{"formula": "InN4Sc2Y", "sg": "Cmmm", "xc": "mBJ", "electron effective mass [electron masses]": 0.45}
{"formula": "Be2B9N9", "sg": "R3m", "xc": "r²SCAN", "density [g/cm³]": 3.15, "energy above competing phases [meV/atom]": 186, "cohesive energy [eV/atom]": 6.40, "states at Fermi level [per eV per atom]": 0.03}
{"formula": "Br3CaTl", "sg": "Cmcm", "xc": "HSEsol", "formation energy [eV per atom]": -1.71}
{"formula": "Cd4STe3", "sg": "P-43m", "xc": "GGA-PBE", "highest zone-centre vibration of the computed cell [cm⁻¹]": 219.1}
{"formula": "H6NaRhSc", "sg": "F-43m", "xc": "isotropic Eliashberg theory in r2SCAN", "superconducting temperature by isotropic Eliashberg theory [K]": 1.5}
{"formula": "O4SiSn", "sg": "P-42_1m", "case": "Sn_Si⁰ center, relative to the pure elements, supercell of 24 atoms", "xc": "r²SCAN", "formation energy [eV]": 3.50}
{"formula": "Li2SiN2", "sg": "I-42d", "xc": "r²SCAN", "volume [Å³ per atom]": 9.0}
{"formula": "NaPF6", "sg": "Fm-3m", "case": "+4.5% biaxial strain in the (001) plane", "observed": "unstrained NaPF6 (Fm-3m): volume = 13.79 Å³/atom (diffraction)", "xc": "vdW-DF-C09", "volume [Å³ per atom]": 15.5}
{"formula": "F6PbTh", "sg": "P-6m2", "xc": "r2SCAN+rVV10", "magnetic moment [μB per atom]": 0.00}
{"formula": "ZrRuAs", "sg": "P-62m", "xc": "r2SCAN+rVV10", "spin polarisation of the current, negative for the minority spin [%]": 0.0, "root-mean-square Fermi velocity [10⁵ m/s]": 2.33, "lowest plasma frequency of any direction [eV]": 1.78, "resistivity times mean free path [10⁻¹⁶ Ω m²]": 16.5, "resistivity times mean free path, along the best axis [10⁻¹⁶ Ω m²]": 7.9, "resistivity times mean free path, along the worst axis [10⁻¹⁶ Ω m²]": 36.8}
{"formula": "CoH2O2", "sg": "C2/m", "xc": "r2SCAN+U+rVV10", "volume [Å³ per atom]": 7.9}
{"formula": "Cl6Rb2W", "sg": "I4/mmm", "xc": "HSEsol", "theoretical least direct gap [eV]": 1.22, "density [g/cm³]": 3.77, "energy above competing phases [meV/atom]": -61}